- monoclinic RbCrCl3 (P2_1/c): r2SCAN+rVV10 theoretical density 3.16 g/cc, cohesion energy 3.54 eV per atom
- Cs2CoVCl6 (P-3m1), transition: Néel: r2SCAN linear response, mean field Néel temperature in the mean-field approximation (linear response) 439 K
- orthorhombic NaIn(CO3)2 (Pbca): HSE06 calculated E_g (direct) 5.63 eV, theoretical density 3.63 g/cc
- orthorhombic ordered PbS0.25Se0.75 (Pmm2): HSE06@PBE calculated E_g (direct) 0.622 eV
- tetragonal NbCo2Al (P4/mmm): PBEsol E_form -0.37 eV per atom
- Zr2I3Br (Pmn21): r2SCAN+rVV10 VB1–VB2 splitting at the VBM 0.40 eV, smallest vertical gap to the next band up among states near the conduction band edge 0.00 eV, minimum energy spacing between the highest and second-highest valence bands near the band edge 0.18 eV, averaged effective mass of the heavier carrier type (electron or hole) 1.12 m_0
- hexagonal ErCuGe (P6_3mc): PBE (remark: 4f moments left out) magnetic moment 0.00 μ_B/atom
- tetragonal SrAg2O4 (I4_1/a): PBEsol theoretical density 6.44 g/cc
- trigonal ordered AlAs0.5P0.5 (P3m1), SL with (m, n) = (3, 3): PBE atomic volume 22.2 A^3/atom
- monoclinic Na6Ge2O7 (C2): r2SCAN theoretical density 3.23 g/cc, signed distance to the hull of all other phases (positive above) 28 meV/atom, cohesion energy 4.15 eV per atom
- WNb (Pm-3m), on the lattice of WMo: PBE density of states N(E) averaged over approximately E_F ± 0.2 eV 0.527 states/eV per atom, mean Fermi velocity ⟨v_F⟩ 9.048 10⁵ m/s
- fcc aluminum: PBEsol single-crystal elastic constant C44 39.52 GPa, Drude plasma energy ħω_p averaged over directions 12.45 eV, mean ρ_0 × λ over crystal directions 5.008 10⁻¹⁶ Ω m², Voigt-Reuss-Hill Poisson ratio ν_VRH 0.314, longitudinal wave speed c_L in a polycrystal 6.845 km s⁻¹, speed of sound (shear waves, polycrystal) 3.567 km s⁻¹; vs observed: C44 28 GPa (fcc), plasma energy 14.8 eV, product of resistivity and mean free path 7.6 10⁻¹⁶ Ω m² (single crystal, by Fuchs' model, residual resistivity against thickness), Poisson's ratio 0.33 (cast), longitudinal speed of sound 6.42 km/s (298 K), transverse speed of sound 3.04 km/s (298 K)
- tetragonal Si2CGe(110) surface (I-42d), film thickness 3.5 Å: HSE03 surface electron affinity (EA) 4.10 eV
- monoclinic LiBeN (P2_1/c): r2SCAN theoretical density 1.97 g/cc, signed distance to the hull of all other phases (positive above) -84 meV/atom, cohesion energy 4.39 eV per atom
- GdNi4Au (F-43m): r2SCAN E_form -0.32 eV per atom
- cubic cesium lead trifluoride: the Bethe-Salpeter equation (on r2SCAN's bands) BSE binding energy of the lowest singlet exciton 0.466 eV, energy separation from S_1 to the first bright excitonic state 0.000 meV, total oscillator strength f_tot of the first bright exciton 3.10 per nm³, energy of the lowest singlet exciton relative to the lowest triplet 215.9 meV
- ThNBr (P4/nmm): DD-r2SCANH with spin-orbit coupling E_g^dir − E_g (DD-r2SCANH) 0.05 eV
- monoclinic K3Cu4Se4 (P2/m): PBE theoretical density 4.18 g/cc, signed distance to the hull of all other phases (positive above) -15 meV/atom, cohesion energy 3.10 eV per atom, density of states at the Fermi energy 0.19 per eV per atom
- tetragonal CdInGaSe4 (I-4): r2SCAN electronic dielectric constant 6.82
- cubic Ni3Al7 (Im-3m): PBEsol PBEsol (∂P/∂T)_V at room temperature 3.83 MPa/K
- rhombohedral FePd3C (R-3m): r2SCAN calculated energy band gap 0.00 eV
- Cs2NaBiCl6 (Fm-3m): PBE0@PBE calculated energy band gap 5.39 eV; vs observed: optical gap 3.42 eV (UV-vis absorption)
- 1T-hafnium disulphide (P-3m1), freestanding sheet, 1L: PBE+D3(BJ) cleavage energy E_cl 0.39 J/m^2
- Lu2TeO6 (Pnnm): HSE06 magnetic moment 0.00 μ_B/atom